Calculations on ordered RhSbSe₀.₂₅S₀.₇₅ (R3) with GGA-PBEsol yield a formation energy of -0.63 eV/atom.
With HSE06 + SOC, we obtain for hole transport in gamma-tritin tetranitride a Seebeck coefficient at 600 K (doping 1e+18 per cm³) of 874 μV/K, a Seebeck coefficient at 600 K (doping 1e+19 per cm³) of 676 μV/K, a Seebeck coefficient at 600 K (doping 1e+20 per cm³) of 478 μV/K and a Seebeck coefficient at 600 K (doping 1e+21 per cm³) of 278 μV/K.
Calculations on ordered Sn₀.₄Si₀.₁Ge₀.₅ (R3m) (P = 2 GPa) with PBEsol+SOC yield a density of states within about 0.2 eV of the Fermi level of 0.115 states/eV per atom.
Calculations on Co4NiPtGa6 (I4/mmm) (at 15 GPa) with GGA-PBEsol yield a lowest optical phonon at the zone centre (negative if imaginary) of 85.79 cm⁻¹.
With the study of a defect (r²SCAN, against HSE06's band edges), we obtain for Fe on Ti's site in rutile TiO2 (P42/mnm) a defect's formation energy in mid-gap, under the growth that favours it of 0.47 eV.
Experimentally, GdIr2 (Fd-3m) has a formation enthalpy of -210 kJ/mol (powder, direct synthesis calorimetry). With r²SCAN+rVV10, we obtain for GdIr2 (Fd-3m) a formation energy of -0.82 eV/atom.
With r²SCAN+U, we obtain for the calcium bismuth chromium oxide CaBiCr₂O₈ (F222) (remark: has imaginary modes) a most imaginary phonon frequency of -159 cm-1.
With HSE, we obtain for C₁₈H₂₄N₂O₄ (P1̄) a calculated band gap of 5.37 eV.
With r²SCAN+U, we obtain for ZrMoO4 (C2/m) (at 600 K) a frequency below which heat is carried in 100 nm grains (50%) of 121 cm-1 and a frequency below which heat is carried in 100 nm grains (90%) of 294 cm-1.
With rVV10, we obtain for CoC2N2S2 (C2/m) (at 0.5 GPa) a net magnetic moment of 0.14 μB/atom.
Calculations on RbCeON (R3m) with r²SCAN yield a field gradient Vzz (O) of 0.60 ×10²¹ V/m², a field gradient's asymmetry (O) of 0.00, a quadrupole coupling size (O) of 0.372 MHz, a highest NQR line (O) of 0.112 MHz, a field gradient Vzz (N) of 1.52 ×10²¹ V/m² and a field gradient's asymmetry (N) of 0.00.
With GGA-PBEsol, we obtain for KH₂PO₃S (Cm) (+3% biaxial strain in (001), no Poisson relaxation) a static dielectric constant of 7.4.
With r²SCAN, we obtain for the Rh-Pd compound RhPd₂ (Immm) a resistivity times mean free path along worst axis of 10.1 ×10⁻¹⁶ Ω m² and a spin polarisation of current of 21 %.
Calculations on the manganese indium tin carbide Mn₄InSnC₂ (P6̄m2) with r²SCAN yield a states at the Fermi level of 0.38 per eV per atom.
Calculations on the rubidium zinc uranium sulfide Rb₂ZnU₂S₆ (C2/m) with HSE yield a calculated band gap of 2.36 eV.
Calculations on the (011) surface of nickel platinum silicide NiPtSi₂ (P2₁/m) (spin-restricted) with r²SCAN yield a work function of 4.87 eV.